formula	symmetry	system	experiment	theory	WF [eV]
A15 V3Si	Pm-3n	(111) surface, ending in Si over 3 V	V3Si (A15 (beta-tungsten structure), Pm-3n): work function 4.4 eV ((001) face, previous measurement quoted)	r2SCAN meta-GGA	4.02
MnZn5Zr6	Immm, #71	(100) slab, no spin	-	r2SCAN meta-GGA	4.01
Li23Sr6	Fm-3m, #225	(111) slab, outermost layer 3 Li, subsurface 3 Sr	-	r2SCAN meta-GGA	2.76
Ta6Ga2Ge9As	C2	(001) surface	-	r2SCAN meta-GGA	4.38
InGaSnGe2Te	Pmma	(116) surface	-	r2SCAN+rVV10	4.57
Ca4Fe9O17	C2, #5	(001) slab, outermost layer 3 O, subsurface Fe	-	r2SCAN meta-GGA	5.56
CaLaZn	I4mm, #107	(100) slab, 9.0 Å film	-	r2SCAN+SOC	3.02
AuC2Nb4Si	P-6m2, #187	(11-20) slab, 6.3 Å film	-	DFT (PBEsol)	3.79
LaPt3	Pm-3m, #221	(210) slab	-	r2SCAN meta-GGA	3.64
double perovskite NiO6ReSr2	-	(110) slab, outermost layer O, subsurface NiReO2	-	r2SCAN meta-GGA	4.39
LaSi5	C2/m, #12	(001) slab, outermost layer Si, subsurface Si and Si	-	r2SCAN meta-GGA	5.07
BaGeIn	P3m1, #156	(11-20) slab, 6.8 Å film	-	DFT (PBEsol)	3.34
Au7Rb4Sn2	R-3m, #166	(0001) slab, outermost layer Rb, subsurface Sn	-	r2SCAN meta-GGA	2.64
BaGe2LaZn2	P-3m1, #164	(0001) slab, outermost layer a half layer of Ba, subsurface ZnGe	-	r2SCAN meta-GGA	2.03
InSc2	P6_3/mmc, #194	(0001) slab, outermost layer ScIn, subsurface Sc	-	r2SCAN meta-GGA	3.88
Ce5C6Br3	C2/m	(20-1) surface, ending in Br over Ce	-	r2SCAN meta-GGA	3.19
Al3Gd	R-3m, #166	(10-11) slab, outermost layer a half layer of GdAl, subsurface Gd	-	r2SCAN meta-GGA	3.31
CuSb2Sm	P4/nmm, #129	(102) slab	-	DFT (PBEsol)	4.02
Co2Sn3Y3	C2/m, #12	(010) slab, 4.3 Å film	-	DFT (PBEsol)	4.14
In3Ir	Pnma, #62	(110) slab, 11.1 Å film	-	r2SCAN+SOC	4.22
HgK2	P6_3/mmc, #194	(11-22) slab	-	r2SCAN+rVV10	2.21
CsF2	I4/mmm, #139	(001) slab, 10.7 Å film	-	vdW-DF3-opt1	7.18
AgCuHgSnSe4	I-4	(110) surface, ending in CuSnSe2 over Se	-	r2SCAN+rVV10	4.73
C15 CaAl2	Fd-3m	(111) surface, ending in 3 Al over Ca	-	r2SCAN meta-GGA	4.39